Calculated properties

Formula & Symmetry & Case & Functional & Remark & Result & experimental value \\
\hline
rhombohedral SrAs2Sc2O7 & R32 & - & r²SCAN & - & hole eff. mass (directional harmonic avg.) 2.041 m_0 & - \\
monoclinic Y2ScAlO6 & C2/m & phosphorus-for-oxygen substitution (3-fold site), 1 in 36 & GGA-PBEsol & - & total magnetization of the cell 1 μ_B; largest local magnetic moment (spin contribution) 0.357 μ_B & - \\
monoclinic indium nitrate & Cc & - & r²SCAN & - & dominant Raman mode frequency 1094 cm⁻¹; area percentage of the strongest Raman peak 11; scattering efficiency of the strongest Raman line 41 ×10⁻⁹ per cm per sr; Raman efficiency summed over all modes 380 ×10⁻⁹ per cm per sr; average ion-clamped dielectric constant 2.32 & - \\
orthorhombic YAuSe2 & Ima2 & - & r²SCAN & - & me* 0.28 m_0 & - \\
monoclinic Rb2NaUS4 & P2/m & - & r2SCAN+rVV10 & - & ΔHf -1.58 eV/atom & - \\
orthorhombic Ba4CoTaO8 & Cmmm & - & r2SCAN+U & - & K/G 2.05; longitudinal sound velocity 4.93 km s⁻¹; shear-wave speed cs 2.68 km s⁻¹; Debye sound velocity vD 2.99 km s⁻¹; TD 354 K; minimum lattice contribution to the thermal conductivity 0.91 W m⁻¹ K⁻¹ & - \\
cubic Ba2TmReO6 & Fm-3m & - & r²SCAN & - & elastic constant C11 271 GPa; elastic constant C12 107 GPa; elastic constant C44 69.5 GPa & - \\
orthorhombic ZnAlON & Pca21 & - & r²SCAN & - & Fröhlich α (electrons) 0.946; electron polaron stabilization energy 77 meV; polaron-renormalized electron effective mass 0.37 m_0; Fröhlich electron-phonon coupling parameter for holes 2.30; hole polaron binding energy 194 meV; mean energy of the longitudinal polar phonons 81 meV & - \\
tetragonal Mg14NiMnO16 & P4/mmm & at 600 K & r2SCAN+U & - & frequency ω at which the normalized cumulative κL reaches 50% 93 cm⁻¹; frequency ω at which the normalized cumulative κL reaches 90% 322 cm⁻¹ & - \\
trigonal La2Y3LuO9 & P3m1 & neutral lanthanum vacancy (site 1 of 2), 45-atom cell & LDA & - & total magnetization of the cell 2.999 μ_B; largest local magnetic moment (spin contribution) 0.342 μ_B & - \\
tetragonal cerium fluorosulfide & P4/nmm & -0.75% biaxial strain in the (001) plane & r²SCAN & doubtful: the average over energy may be far from the value at the Fermi level itself, and can even change the other way & average DOS within approximately ±0.2 eV of the Fermi level 1.536 states/eV per atom & - \\
AlxGa1−xP (x = 0.625)/AlxGa1−xP (x = 0.375) grown on GaP(001) & - & - & HSE06 with spin–orbit coupling & - & CBO (Al0.375Ga0.625P relative to Al0.625Ga0.375P) 0.156 eV; VBO (Al0.625Ga0.375P relative to Al0.375Ga0.625P) -0.147 eV; calculated bandgap of Al0.625Ga0.375P 2.206 eV; calculated bandgap of Al0.375Ga0.625P 2.215 eV & - \\
orthorhombic Sr4MgSi2N6 & Fddd & - & r²SCAN & - & elastic constant C11 251 GPa; elastic constant C12 33.2 GPa; elastic constant C13 35.0 GPa; elastic constant C22 160 GPa; elastic constant C23 60.7 GPa; elastic constant C33 182 GPa & - \\
Co4Ga3Ge & P4/mmm & - & r²SCAN & - & volume-normalised absorption cross-section of a small spherical particle in water over 400–700 nm 18 μm²/μm³; volume-normalised absorption cross-section of a small spherical particle in water over 700–1350 nm 7.7 μm²/μm³ & - \\
tetragonal Ag3Hg2In3Te8 & P-4 & - & r²SCAN & - & ε∞ (r2SCAN) 11.33 & - \\
rhombohedral AuTi5N4 & R-3m & - & r²SCAN & - & Au 5d PDOS at EF (states/eV/Au atom) 0.15; Ti 3d PDOS at EF (states/eV/Ti atom) 1.01; N 2p PDOS at EF (states/eV/N atom) 0.15 & - \\
orthorhombic TaPt2Zn2 & Cmmm & - & r²SCAN & - & bare conduction-electron plasma energy Ep 5.60 eV; lowest of the three principal unscreened plasma energies 3.13 eV; lowest bulk plasmon energy 13.90 eV; Q_LSP (−ε′/ε″) at 633 nm 0.01; solar absorptivity of the opaque material 40 % & - \\
InN & F-43m & - & r2SCAN50 & - & volume per atom 15.0 A^3/atom & InN (P63mc): volume 15.39 Å³/atom (diffraction) \\
In(101) coating on Y2Si2O7(111) (thortveitite structure) & - & - & r2SCAN+rVV10 & - & equilibrium interface separation deq 2.42 angstrom & - \\
orthorhombic ordered SrGa0.25Al0.75 & Pmm2 & - & r²SCAN & - & Sr 4d PDOS at EF (states/eV/Sr atom) 0.56; Ga 4s PDOS at EF (states/eV/Ga atom) 0.018; Ga 4p PDOS at EF (states/eV/Ga atom) 0.86; Al 3p PDOS at EF (states/eV/Al atom) 0.85 & - \\
La3Zn2Ge & P4/mmm & - & r²SCAN & - & product of resistivity and electron mean free path along the c direction 26.85 10⁻¹⁶ Ω m² & - \\
monoclinic CrNb2O6 & C2/c & - & r2SCAN+U & - & vib. free energy (50 K) 69 meV per atom; vib. free energy (100 K) 68 meV per atom; vib. free energy (200 K) 59 meV per atom; vib. free energy (298 K) 44 meV per atom; vib. free energy (600 K) -40 meV per atom; vib. free energy (1000 K) -206 meV per atom & - \\
orthorhombic NiRu3Ga4 & Pmmm & - & r²SCAN & - & Ni 3d PDOS at EF (states/eV/Ni atom) 0.25; Ru 4d PDOS at EF (states/eV/Ru atom) 0.61; Ga 4s PDOS at EF (states/eV/Ga atom) 0.013; Ga 4p PDOS at EF (states/eV/Ga atom) 0.11 & - \\
orthorhombic Mn2FeGe3 & P212121 & - & r²SCAN & - & calculated band gap Eg 0.00 eV & - \\
La2Ag3Al & Cm & - & GGA-PBEsol & - & minimum optical phonon frequency ω_min at the Γ point (imaginary modes negative) 63.36 cm⁻¹; electron-phonon coupling constant λ 0.495; electron mean free path λ (300 K) 3.421 nm & - \\
tetragonal TaW7 & P4/mmm & dilute Sn solute & r²SCAN & it replaces W; with a chemical potential of 0.0 eV for the replaced atom & solution energy E_sol (elemental solute reference) 1.63 eV & - \\
tetragonal gadolinium ditelluride & P4/nmm & (001)-oriented surface, Te-terminated, with Gd beneath & r2SCAN+rVV10 & - & E_surf 0.57 J/m^2 & - \\
Ba6Ga2NF & Fm-3m & - & r2SCAN+rVV10 & - & bare conduction-electron plasma energy Ep 2.29 eV; lowest bulk plasmon energy 6.67 eV; solar absorptivity of the opaque material 58 %; daylight transmission at 10 nm thickness 44 %; average interband contribution to Im(ε) in the 800–2500 nm range 12 & - \\
triclinic Hg2F5 & P-1 & - & r²SCAN & - & distance to the convex hull 14 meV per atom; cohesive energy (E_coh) 2.16 eV/atom; crystal density 8.43 g/cm³; formation energy with SOC -1.403 eV/atom & - \\
wurtzite beryllium selenide & - & - & PET-OMat-S (machine-learned potential) & - & lattice thermal conductivity (κxx + κyy + κzz)/3 at 300 K 82.66 W m⁻¹ K⁻¹; basal-plane (⊥ c) lattice thermal conductivity at T = 300 K 83.65 W m⁻¹ K⁻¹; c-axis component of the lattice thermal conductivity tensor at 300 K 80.67 W m⁻¹ K⁻¹; mean phonon thermal conductivity κph at 300 K, excluding phonon-isotope scattering 192.5 W m⁻¹ K⁻¹ & - \\
W6AlGe & Pm-3 & - & r²SCAN & - & volume per atom 15.3 A^3/atom & - \\
Li5BiO5 & C2/m & - & AM05 & - & me* 0.55 m_0 & - \\